Simulation summary

FO (C2) was studied in rev-vdW-DF2, where its volumetric mass density equals 1.87 g/cm3 and its E$_{compound}$ − E$_{competing}$ phases equals -68 meV/atom. As measured, FO (solid) has a density of 1.912 g/cm³ (108 K, solid). C$_{7}$H$_{7}$AgO$_{3}$S (P2$_{1}$/c) was studied in HSE06 hybrid DFT, where its calculated minimum vertical gap between the valence and conduction bands equals 4.73 eV and its bandgap calculated with spin–orbit coupling (SOC) equals 4.70 eV. Within r²SCAN+SOC, CB electrons in AsCuO$_{3}$ (R$\bar{3}$) (remark: The undoped crystal's own electrons and holes change the coefficient by 10 μV/K or more up to 10²⁰ per cm³ at 300 K, up to 10²⁰ at 600 K and up to 10²⁰ at 900 K, and the second set's often at heavier doping and lower temperature too. Those values hang on the overlap, and on giving electrons and holes the same relaxation time. r2SCAN can close a real gap. HSE06 gives these bands a gap of 0.80 eV) is found to have a Seebeck coefficient at 900 K and a carrier concentration of 1e+18 cm⁻³ of -66 μV K⁻¹, a Seebeck coefficient at 900 K and a carrier concentration of 1e+19 cm⁻³ of -66 μV K⁻¹ and a Seebeck coefficient at 900 K and a carrier concentration of 1e+20 cm⁻³ of -64 μV K⁻¹. CaN$_{2}$Th (I4$_{1}$/amd) was studied in r2SCAN meta-GGA, where its absolute value of the nuclear quadrupole coupling constant of thorium equals 1002 MHz, its highest Th NQR frequency equals 301 MHz, its electric field gradient V$_{zz}$ at N equals -1.48 ×10²¹ V/m², its asymmetry parameter of the electric field gradient at N equals 0.78, its absolute value of the nuclear quadrupole coupling constant of nitrogen equals 0.734 MHz and its highest N NQR frequency equals 0.694 MHz. Within r²SCAN+rVV10, CsBSe3 (P21/c) is found to have a bulk modulus B$_{0}$ of 18 GPa. GeSeTe$_{3}$Zr (Cmc2$_{1}$) was studied in r²SCAN+SOC (remark: The undoped crystal's own electrons and holes change the coefficient by 10 μV/K or more up to 10¹⁸ per cm³ at 600 K and up to 10¹⁹ at 900 K, and the second set's often at heavier doping and lower temperature too. Those values hang on the gap, and on giving electrons and holes the same relaxation time. r2SCAN usually makes a gap too narrow. HSE06 gives these bands a gap of 0.84 eV), where its S$_{a}$ (undoped, 300 K) equals -302 μV K⁻¹, its S$_{a}$ (undoped, 600 K) equals -167 μV K⁻¹, its S$_{a}$ (undoped, 900 K) equals -69 μV K⁻¹, its b-axis Seebeck coefficient α$_{b}$ (undoped, T = 300 K) equals 161 μV K⁻¹, its b-axis Seebeck coefficient α$_{b}$ (undoped, T = 600 K) equals 95 μV K⁻¹ and its b-axis Seebeck coefficient α$_{b}$ (undoped, T = 900 K) equals 70 μV K⁻¹. amorphous germanium-arsenic-selenium (34 at.% Ge, 21 at.% As and 45 at.% Se) was studied in r2SCAN meta-GGA (remark: a learned potential made the glass), where its low-frequency dielectric constant equals 13.098. LiCoO2 (Fd-3m) (temperature: 300) was studied in Boltzmann equation in r²SCAN, where its mean κ$_{lat}$ at room temperature obtained by solving the phonon Boltzmann equation with r2SCAN force constants equals 17.36 W/m-K, its lowest directional κ$_{L}$ at room temperature (r2SCAN) equals 17.4 W/m-K, its ratio of maximum to minimum directional lattice thermal conductivity at room temperature from the Boltzmann transport equation with the r2SCAN functional equals 1.00, its mean ratio of phonon line width to phonon frequency at room temperature (DFT-BTE, r2SCAN) equals 1.30 % and its fraction of the phonon thermal conductivity carried by interband tunneling at room temperature (r2SCAN BTE) equals 3.00 %. Measurements on LiCoO2 (R-3m) find a thermal conductivity of 4 W/(m K) (polycrystal, 280 K, steady-state). Within r2SCAN meta-GGA, Bi$_{2}$CNi$_{4}$ (I4/mmm) is found to have a ratio of absorption cross-section to particle volume for a small sphere suspended in water at wavelengths of 400 to 700 nm of 14 μm²/μm³ and a ratio of absorption cross-section to particle volume for a small sphere suspended in water at wavelengths of 700 to 1350 nm of 4.7 μm²/μm³. Na$_{2}$O$_{2}$Pt (Immm) was studied in r2SCAN meta-GGA, where its rigidity modulus equals 31.2 GPa, its Young modulus equals 82.6 GPa, its Poisson's ratio equals 0.33, its volumetric mass density equals 6.71 g/cm3, its modulus of hydrostatic compression equals 75.5 GPa and its A^U equals 3.6. Within MACE-MPA-0 (machine-learned potential), CaIrFeP2 (I-4m2) is found to have a C$_{44}$ of 55.64 GPa, an isotropic Poisson ratio (VRH) of 0.217, an aggregate compressional wave velocity V$_{P}$ of 4.676 km s⁻¹, a transverse acoustic velocity v$_{T}$ in polycrystalline form of 2.812 km s⁻¹ and a Debye temperature (elastic) of 372.6 K. A nearest-neighbor Ga$_{\mathrm{Si}}$–Vac$_{\mathrm{Si}}$ pair in 4H-CSi was studied in r2SCAN meta-GGA (remark: Ga_Si–v_Si(+1) can rearrange into a lower defect; Ga_Si–v_Si(0) can rearrange into a lower defect; Ga_Si–v_Si can rearrange into a lower defect; at or just beyond a band edge in HSE06), where its transition level ε(1+/0) measured from the VBM equals -0.28 eV. Within M06-SX, Au$_{4}$CaIn$_{2}$ (I4/mmm) (under biaxial strain of -2% in the (100) plane) is found to have a calculated energy gap of 0.00 eV. NaFeAs (P4/nmm) (at 300 K) was studied in r2SCAN meta-GGA, where its phonon thermal conductivity in the a direction inside one 100 nm grain equals 4.6 W/m-K, its lattice thermal conductivity along the b axis within a single 100 nm grain equals 4.6 W/m-K and its single-grain lattice thermal conductivity κ$_{l}$ (c axis, 100 nm grain) equals 1.8 W/m-K. Within vdW-DF2, Heusler AlCu$_{2}$Ti (-1.5% strain applied along the [110] axis) is found to have a lowest optical phonon frequency at Γ (imaginary shown as negative) of 131.3 cm^-1. Within PBEsol+DMFT, NbSeS (R3m) (1 + 1 superlattice) is found to have a largest screened d-shell local moment in the paramagnetic phase of 0.263 Bohr magnetons, a largest equal-time local magnetic moment of any d shell of 1.702 Bohr magnetons and a quasiparticle mass enhancement factor m*/m$_{b}$ of 1.185.